DFT results

Calculations on CuCoAl2 [P4/mmm] with PBEsol+DMFT yield a γel of 7.344 mJ/(mol K²).
Calculations on Pa2ScTe6Tl3 [C2/m] with r²SCAN+rVV10 yield a convex hull distance ΔE_hull of 45 meV atom⁻¹, a cohesive energy of 4.18 eV/atom, a DOS(EF) of 0.49 per eV per atom, a Sommerfeld parameter γ from the bare DOS at EF of 13.9 mJ/(mol K²), a density ρ of 7.88 g/cm^3 and an energy of formation including the spin-orbit interaction of -0.805 eV/atom.
With r²SCAN, we obtain for CuGaRuZn [Pmmm] a convex hull distance ΔE_hull of 19 meV atom⁻¹, a cohesive energy of 3.84 eV/atom, a DOS(EF) of 0.35 per eV per atom, a Sommerfeld parameter γ from the bare DOS at EF of 3.28 mJ/(mol K²) and a density ρ of 9.51 g/cm^3.
Calculations on the (010) surface of Mo2Si8VW [Cmm2] (thickness t = 7.8 Å) with PBEsol+DMFT yield a γel of 15.86 mJ/(mol K²).
Calculations on NiAuS2 [P63/mmc] with r²SCAN yield a convex hull distance ΔE_hull of 0.0 meV atom⁻¹, a cohesive energy of 3.84 eV/atom, a DOS(EF) of 0.38 per eV per atom, a Sommerfeld parameter γ from the bare DOS at EF of 3.56 mJ/(mol K²), a density ρ of 7.56 g/cm^3 and an energy of formation including the spin-orbit interaction of -0.335 eV/atom.
With r²SCAN, we obtain for BaMn2P2 [I4/mmm] a CV at 50 K of 34.0 J/(mol K), a CV at 100 K of 72.0 J/(mol K), a CV at 200 K of 105.0 J/(mol K), a CV at 298 K of 115.0 J/(mol K), a CV at 600 K of 122.0 J/(mol K) and a CV at 1000 K of 124.0 J/(mol K). In experiments on it, the heat capacity is 122.7 J/(mol K) (ThCr2Si2-type tetragonal, single crystal, 291 K, heat capacity).
With r²SCAN, we obtain for Na4Rb2Sn2Zn [C2/m] a convex hull distance ΔE_hull of 77 meV atom⁻¹, a cohesive energy of 1.67 eV/atom, a DOS(EF) of 0.08 per eV per atom, a Sommerfeld parameter γ from the bare DOS at EF of 1.62 mJ/(mol K²), a density ρ of 3.02 g/cm^3 and an energy of formation including the spin-orbit interaction of -0.142 eV/atom.
Calculations on Hf2InTi [P4/mmm] with r²SCAN yield a convex hull distance ΔE_hull of 18 meV atom⁻¹, a cohesive energy of 5.12 eV/atom, a DOS(EF) of 0.35 per eV per atom, a Sommerfeld parameter γ from the bare DOS at EF of 3.28 mJ/(mol K²), a density ρ of 10.34 g/cm^3 and an energy of formation including the spin-orbit interaction of -0.176 eV/atom.
With r²SCAN, we obtain for GaLu6Ni2 [Immm] a convex hull distance ΔE_hull of 0.0 meV atom⁻¹, a cohesive energy of 4.63 eV/atom, a DOS(EF) of 0.70 per eV per atom, a Sommerfeld parameter γ from the bare DOS at EF of 14.76 mJ/(mol K²) and a density ρ of 10.2 g/cm^3.
Calculations on CuMoO6Ta [P1] with a learned potential, harmonic, on a structure that the potential relaxed and DFT didn't yield a MLIP ratio of the top to the bottom of the first phonon gap (1 if gapless) of 1.03, a zero-point vibrational energy (ZPVE) from a machine-learning interatomic potential of 66.7 meV atom⁻¹ and a harmonic lattice entropy at 298 K from ML force field phonons of 193.5 J/(mol K).
With r²SCAN, we obtain for Hf2O [Pnnm] a convex hull distance ΔE_hull of 51 meV atom⁻¹, a cohesive energy of 7.07 eV/atom, a DOS(EF) of 0.25 per eV per atom, a Sommerfeld parameter γ from the bare DOS at EF of 1.74 mJ/(mol K²), a density ρ of 13.55 g/cm^3 and an energy of formation including the spin-orbit interaction of -1.880 eV/atom.
With r²SCAN, we obtain for Th3Ge2 [P4/mbm] a CV at 50 K of 60.5 J/(mol K), a CV at 100 K of 100.0 J/(mol K), a CV at 200 K of 117.5 J/(mol K), a CV at 298 K of 121.5 J/(mol K), a CV at 600 K of 124.0 J/(mol K) and a CV at 1000 K of 124.5 J/(mol K).